We ran vdW-DF-cx on chalcopyrite CuFeS2 and found that its calculated band gap Eg is 0.00 eV. Experiment gives it a band gap of 0.53 eV. We ran r2SCAN on AlB2N2P [I-4m2, No. 119] (under an applied pressure of 20 GPa) and found that its a is 2.901 angstrom, its cell length c is 12.33 angstrom, its density is 3.442 g/cc, its nearest-neighbor distance averaged over all atoms is 1.724 angstrom, its shortest center-to-vertex distance in the P coordination polyhedron is 1.864 angstrom and its longest P bond length in the first coordination shell is 1.864 angstrom.